tetragonal Ca<sub>2</sub>MnPt<sub>4</sub>Si<sub>3</sub> (No. 115) by r2SCAN → ΔE<sub>hull</sub> 1 meV atom⁻¹, E<sub>coh</sub> 5.39 eV atom⁻¹, density of states at the Fermi energy 0.40 per eV per atom, γ<sub>bare</sub> 9.4 mJ/(mol K²), ρ 9.37 g cm⁻³, spin-orbit-corrected formation energy per atom -0.964 eV atom⁻¹
orthorhombic BaSrAuN (No. 63) by r2SCAN+rVV10 → phonon entropy at 50 K 34.4 J/(mol K), phonon entropy at 100 K 75.6 J/(mol K), phonon entropy at 200 K 131.6 J/(mol K), phonon entropy at 298 K 168.0 J/(mol K), phonon entropy at 600 K 235.6 J/(mol K), phonon entropy at 1000 K 286.4 J/(mol K)
tetragonal ZnIn<sub>2</sub>GeN<sub>4</sub> (No. 121) by r2SCAN, harmonic → ratio of upper to lower edge energy of the lowest-energy phonon gap with the r2SCAN meta-GGA (taken as 1 if gapless) 1.38, r2SCAN-calculated energy of zero-point motion 68.7 meV atom⁻¹, phonon entropy at 298 K calculated with r2SCAN 159.2 J/(mol K)
orthorhombic NbIrCo<sub>2</sub> (No. 40) by PBEsol+DMFT → Sommerfeld coefficient 10.652 mJ/(mol K²)
cubic Ni<sub>7</sub>Sn (No. 225) by r2SCAN → ΔE<sub>hull</sub> 73 meV atom⁻¹, E<sub>coh</sub> 4.47 eV atom⁻¹, density of states at the Fermi energy 0.80 per eV per atom, γ<sub>bare</sub> 15.12 mJ/(mol K²), ρ 9.44 g cm⁻³, spin-orbit-corrected formation energy per atom 0.006 eV atom⁻¹
TaMoInC (P-6m2) by PBEsol+DMFT → Sommerfeld coefficient 4.444 mJ/(mol K²)
cubic TiGa<sub>3</sub>N<sub>4</sub> (No. 221) by r2SCAN → directionally averaged linear coefficient of thermal expansion (CTE) at 300 K 11.28 ppm/°C, Grüneisen γ(300 K) 2.265, constant-pressure heat capacity at 300 K 164.24 J/(mol K), third-law entropy at 298.15 K 156.08 J/(mol K)
tetragonal RhSn<sub>2</sub> (No. 140), +2% biaxial strain in the (001) plane, other dimensions held by PBEsol+DMFT → Sommerfeld coefficient 2.904 mJ/(mol K²)
monoclinic Ti<sub>4</sub>Ta<sub>4</sub>W<sub>3</sub> (No. 12) by PBEsol+DMFT → Sommerfeld coefficient 27.67 mJ/(mol K²)
orthorhombic MnFeB<sub>2</sub> (No. 26) by r2SCAN → ΔE<sub>hull</sub> 18 meV atom⁻¹, E<sub>coh</sub> 5.44 eV atom⁻¹, density of states at the Fermi energy 0.47 per eV per atom, γ<sub>bare</sub> 4.40 mJ/(mol K²), ρ 6.61 g cm⁻³
orthorhombic Al<sub>5</sub>O<sub>3</sub>N<sub>3</sub> (No. 25) by r2SCAN → C<sub>V</sub> at 50 K 8 J/(mol K), C<sub>V</sub> at 100 K 40 J/(mol K), C<sub>V</sub> at 200 K 113 J/(mol K), C<sub>V</sub> at 298 K 168 J/(mol K), C<sub>V</sub> at 600 K 238 J/(mol K), C<sub>V</sub> at 1000 K 261 J/(mol K)
rhombohedral La<sub>2</sub>Co<sub>3</sub>Ni (No. 166) by r2SCAN → ΔE<sub>hull</sub> 63 meV atom⁻¹, E<sub>coh</sub> 4.50 eV atom⁻¹, density of states at the Fermi energy 0.57 per eV per atom, γ<sub>bare</sub> 8.10 mJ/(mol K²), ρ 8.45 g cm⁻³
orthorhombic Ba<sub>3</sub>CaLa<sub>2</sub>Cu<sub>6</sub>O<sub>14</sub> (No. 35) by r2SCAN → ΔE<sub>hull</sub> 21 meV atom⁻¹, E<sub>coh</sub> 5.08 eV atom⁻¹, density of states at the Fermi energy 0.18 per eV per atom, γ<sub>bare</sub> 11.2 mJ/(mol K²), ρ 6.43 g cm⁻³
triclinic V<sub>3</sub>O<sub>5</sub> (No. 2) by r2SCAN+U → C<sub>V</sub> at 50 K 8.8 J/(mol K), C<sub>V</sub> at 100 K 43.2 J/(mol K), C<sub>V</sub> at 200 K 111.2 J/(mol K), C<sub>V</sub> at 298 K 148.0 J/(mol K), C<sub>V</sub> at 600 K 184.0 J/(mol K), C<sub>V</sub> at 1000 K 193.6 J/(mol K)
GaSc2In2N5 (C2/m) by r2SCAN → lowest optical phonon frequency at Γ (imaginary shown as negative) 117.1 cm-1, directionally averaged linear coefficient of thermal expansion (CTE) at 300 K 10.51 ppm/°C, Grüneisen γ(300 K) 2.208, constant-pressure heat capacity at 300 K 204.5 J/(mol K), third-law entropy at 298.15 K 205.2 J/(mol K)
monoclinic MnSeO<sub>4</sub>·H<sub>2</sub>O (No. 15) by r2SCAN+U → C<sub>V</sub> at 50 K 28.8 J/(mol K), C<sub>V</sub> at 100 K 66.6 J/(mol K), C<sub>V</sub> at 200 K 114.3 J/(mol K), C<sub>V</sub> at 298 K 142.2 J/(mol K), C<sub>V</sub> at 600 K 181.8 J/(mol K), C<sub>V</sub> at 1000 K 199.8 J/(mol K)
orthorhombic FePt (No. 51) by r2SCAN → ΔE<sub>hull</sub> 41 meV atom⁻¹, E<sub>coh</sub> 5.47 eV atom⁻¹, density of states at the Fermi energy 0.52 per eV per atom, γ<sub>bare</sub> 2.46 mJ/(mol K²), ρ 14.88 g cm⁻³, spin-orbit-corrected formation energy per atom -0.286 eV atom⁻¹; vs experimental value: FePt (P4/mmm): formation enthalpy -45.9 kJ/mol; FePt (P4/mmm): density 15.5 g/cm³ (equiatomic permanent-magnet alloy)
La4YTe7 (Cm) by r2SCAN+rVV10 → ΔE<sub>hull</sub> 31 meV atom⁻¹, E<sub>coh</sub> 5.04 eV atom⁻¹, density of states at the Fermi energy 0.17 per eV per atom, γ<sub>bare</sub> 4.7 mJ/(mol K²), ρ 6.01 g cm⁻³, spin-orbit-corrected formation energy per atom -1.803 eV atom⁻¹
tetragonal Zr<sub>4</sub>RhCu (No. 97) by r2SCAN → ΔE<sub>hull</sub> 12 meV atom⁻¹, E<sub>coh</sub> 5.71 eV atom⁻¹, density of states at the Fermi energy 1.07 per eV per atom, γ<sub>bare</sub> 15.12 mJ/(mol K²), ρ 7.61 g cm⁻³
URuGa (P-62m) by r2SCAN → phonon entropy at 50 K 19.5 J/(mol K), phonon entropy at 100 K 51.6 J/(mol K), phonon entropy at 200 K 96.3 J/(mol K), phonon entropy at 298 K 124.8 J/(mol K), phonon entropy at 600 K 176.1 J/(mol K), phonon entropy at 1000 K 214.2 J/(mol K)
tetragonal La<sub>2</sub>NiRh<sub>3</sub>Ga<sub>4</sub> (No. 115) by r2SCAN → ΔE<sub>hull</sub> 40 meV atom⁻¹, E<sub>coh</sub> 4.80 eV atom⁻¹, density of states at the Fermi energy 0.60 per eV per atom, γ<sub>bare</sub> 14.2 mJ/(mol K²), ρ 8.29 g cm⁻³
C2H2O4Pb (P212121) by r2SCAN+rVV10 → phonon entropy at 50 K 23.4 J/(mol K), phonon entropy at 100 K 65.7 J/(mol K), phonon entropy at 200 K 134.1 J/(mol K), phonon entropy at 298 K 182.7 J/(mol K), phonon entropy at 600 K 285.3 J/(mol K), phonon entropy at 1000 K 377.1 J/(mol K)
double perovskite Ba<sub>2</sub>ZnWO<sub>6</sub> by PET-OMAD-S (machine-learned potential) → lowest optical phonon frequency at Γ (imaginary shown as negative) 104.4 cm-1, directionally averaged linear coefficient of thermal expansion (CTE) at 300 K 11.50 ppm/°C, Grüneisen γ(300 K) 1.811, constant-pressure heat capacity at 300 K 210.2 J/(mol K), third-law entropy at 298.15 K 250.5 J/(mol K)
4H-SiC by r2SCAN → C<sub>V</sub> at 50 K 0.4 J/(mol K), C<sub>V</sub> at 100 K 4.2 J/(mol K), C<sub>V</sub> at 200 K 16.0 J/(mol K), C<sub>V</sub> at 298 K 26.4 J/(mol K), C<sub>V</sub> at 600 K 41.4 J/(mol K), C<sub>V</sub> at 1000 K 46.6 J/(mol K); vs experimental value: heat capacity 27.6 J/(mol K) (4H, 298 K)